Compound; Symmetry; Case; Theory; Remark; Result; experimental value
Ba4PtO6; No. 167; Fe atom occupying a Pt lattice site, 1 in 4; r2SCAN; -; "lattice parameter along the a axis 10.22 Å; unit cell dimension c 12.71 Å; average distance from the dopant site to its 6 nearest neighbors 2.016 Å; volumetric strain based on volume per atom -0.362 %"; -
Ag (metallic silver); -; -; SCAN; -; lattice parameter along the a axis 4.085 Å; a = 4.09 Å (fcc)
Hf3TiO8; No. 215; F atom occupying an O lattice site (3-fold site), 1 in 16; r2SCAN; -; "lattice parameter along the a axis 5.039 Å; average distance from the dopant site to its 3 nearest neighbors 2.161 Å; volumetric strain based on volume per atom 0.578 %"; -
Ca4ZnSe5; R-3m; -; r2SCAN; -; "lattice parameter along the a axis 4.118 Å; unit cell dimension c 50.35 Å; theoretical density 4.182 g/cm3; avg. NN distance r_NN 2.891 Å"; -
Sc5SiS4; No. 87; -; PBEsol; -; "lattice parameter along the a axis 8.228 Å; unit cell dimension c 5.201 Å; theoretical density 3.595 g/cm3; avg. NN distance r_NN 2.586 Å"; -
In3GaP3Sb; No. 160; -; r2SCAN; -; "lattice parameter along the a axis 4.217 Å; unit cell dimension c 41.27 Å; theoretical density 4.929 g/cm3; avg. NN distance r_NN 2.518 Å; shortest Sb–X distance (X in the first shell) 2.611 Å; distance from antimony to the furthest atom in its first coordination sphere 2.829 Å"; -
SrSn2Se4; No. 43; -; PBE+D3; it relaxed far from the starting structure; "lattice parameter along the a axis 20.918 Å; unit-cell edge length b 20.994 Å; unit cell dimension c 14.866 Å"; a = 21.892, b = 21.893, c = 13.547 Å (293 K, diffraction, on the paper's own axes)
NbAsS; No. 71; -; PBEsol; -; "lattice parameter along the a axis 3.469 Å; unit-cell edge length b 4.963 Å; unit cell dimension c 11.86 Å; theoretical density 6.500 g/cm3; avg. NN distance r_NN 2.508 Å; shortest S–X distance (X in the first shell) 2.546 Å"; -